α-La: theory against experiment

Lattice constant a
- measured: 3.77 Å (hexagonal)
- calculated, HSE06 hybrid DFT: 3.814 Å
- calculated, PBE0: 3.83 Å
- calculated, DFT (PBEsol): 3.658 Å
- calculated, vdW-DF-cx: 3.659 Å
- calculated, DFT (PBE): 3.767 Å
- calculated, r2SCAN0: 3.846 Å
- calculated, optB86b-vdW: 3.692 Å
- calculated, r2SCAN meta-GGA: 3.781 Å
- calculated, BEEF-vdW: 3.782 Å
- calculated, r2SCANh: 3.8 Å
- calculated, vdW-DF3-opt2: 3.691 Å
- calculated, AM05: 3.681 Å
- calculated, RPBE: 3.832 Å
- calculated, DFT-LDA: 3.595 Å

Grüneisen parameter at 300 K
- measured: 0.7
- measured: 1 (approximate)
- calculated, DFT (PBEsol): 0.226

Young's modulus
- measured: 39 GPa (polycrystal, 298 K, as-cast ingot with voids and Si impurity, tensile test)
- measured: 36.6 GPa (4-layer polytype, CRC handbook value)
- calculated, HSE06+D3: 42.1 GPa
- calculated, rVV10: 40.2 GPa
- calculated, revPBE+D3: 46.2 GPa
- calculated, vdW-DF-cx: 45.5 GPa
- calculated, LAK: 34.3 GPa
- calculated, HSEsol: 37.7 GPa
- calculated, BLYP: 34.5 GPa
- calculated, PBE0: 37.5 GPa
- calculated, r2SCAN meta-GGA: 31 GPa
- calculated, DFT (PBE): 38.8 GPa
- calculated, DFT (PBEsol): 45.79 GPa
- calculated, r2SCANh: 31.4 GPa
- calculated, DFT-LDA: 49.9 GPa
- calculated, HSE06 hybrid DFT: 36.4 GPa

Bulk modulus
- measured: 27.9 GPa (α, dhcp)
- measured: 28 GPa (hexagonal)
- measured: 24.617 GPa (298 K, isothermal)
- measured: 24.3 GPa (dhcp)
- calculated, LAK: 24.4 GPa
- calculated, AM05: 25.3 GPa
- calculated, revPBE: 23.8 GPa
- calculated, HSE06 hybrid DFT: 24.9 GPa
- calculated, r2SCAN0: 24.5 GPa
- calculated, PBE0: 25.4 GPa
- calculated, BLYP: 25.2 GPa
- calculated, the RPA on the bulk modulus (on r2SCAN's orbitals): 28 GPa
- calculated, r2SCAN meta-GGA: 23 GPa
- calculated, DFT (PBEsol): 27.2 GPa
- calculated, vdW-DF2: 26.9 GPa
- calculated, DFT-LDA: 30.1 GPa
- calculated, DFT (PBE): 25 GPa
- calculated, BEEF-vdW: 25.5 GPa

Volume
- measured: 37.42 Å³/atom (diffraction)
- calculated, revTPSS: 35.37 Å³/atom
- calculated, vdW-DF2: 40.85 Å³/atom
- calculated, DFT-LDA: 32.2 Å³/atom
- calculated, vdW-DF3-opt2: 34.83 Å³/atom
- calculated, optB86b-vdW: 34.86 Å³/atom
- calculated, DFT (PBE): 37.11 Å³/atom
- calculated, r2SCAN+rVV10: 36.02 Å³/atom
- calculated, PBE0: 39.07 Å³/atom
- calculated, CHGNet 0.3.0 (machine-learned potential): 37.73 Å³/atom
- calculated, rVV10: 37.85 Å³/atom
- calculated, HSE06 hybrid DFT: 38.65 Å³/atom
- calculated, HSEsol: 36.52 Å³/atom
- calculated, r2SCAN meta-GGA: 37.27 Å³/atom
- calculated, DFT (PBEsol): 33.94 Å³/atom

Poisson's ratio
- measured: 0.28 (dhcp, 300 K)
- measured: 0.288 (derived from other measured elastic data)
- calculated, DFT (PBEsol): 0.221
- calculated, r2SCAN+D3: 0.255
- calculated, revTPSS: 0.228
- calculated, optB88-vdW: 0.249
- calculated, LAK: 0.266
- calculated, r2SCAN0: 0.288
- calculated, PBE0: 0.254
- calculated, vdW-DF3-opt2: 0.233
- calculated, AM05: 0.21
- calculated, BLYP: 0.271
- calculated, r2SCAN meta-GGA: 0.272
- calculated, DFT (PBE): 0.241
- calculated, HSE06 hybrid DFT: 0.257
- calculated, r2SCAN+D4: 0.268

Density
- measured: 6.146 g/cm³ (dhcp, 297 K)
- measured: 6.2 g/cm³ (293 K)
- calculated, r2SCAN+rVV10: 6.4 g/cm³
- calculated, r2SCAN meta-GGA: 6.19 g/cm³
- calculated, DFT (PBE): 6.169 g/cm³
- calculated, DFT (PBEsol): 6.739 g/cm³

Debye temperature
- measured: 142 K (double hcp (α), 0 K)
- calculated, DFT (PBEsol): 169.4 K
- calculated, r2SCAN meta-GGA: 147.8 K

Lattice constant c
- measured: 12.131 Å (hexagonal, ABAC stacking, 293 K)
- measured: 12.17 Å (hexagonal)
- measured: 12.171 Å (α, hexagonal)
- measured: 12.143 Å (α, 293 K)
- calculated, BLYP: 12.39 Å
- calculated, optB88-vdW: 11.92 Å
- calculated, r2SCAN+rVV10: 11.89 Å
- calculated, DFT (PBEsol): 11.72 Å
- calculated, r2SCANh: 12.2 Å
- calculated, PBE0: 12.31 Å
- calculated, vdW-DF-cx: 11.7 Å
- calculated, HSE06 hybrid DFT: 12.27 Å
- calculated, r2SCAN meta-GGA: 12.04 Å
- calculated, r2SCAN+D3: 11.88 Å
- calculated, DFT (PBE): 12.08 Å
- calculated, optB86b-vdW: 11.81 Å
- calculated, revTPSS: 11.87 Å
- calculated, DFT-LDA: 11.51 Å

Heat capacity at 300 K
- measured: 27.3 J/(mol K) (heat capacity, 298 K)
- measured: 27.1 J/(mol K) (heat capacity, double hexagonal close packed)
- measured: 6.25 cal/(mol K) (heat capacity, dhcp)
- calculated, DFT (PBEsol): 25.84 J/(K mol La)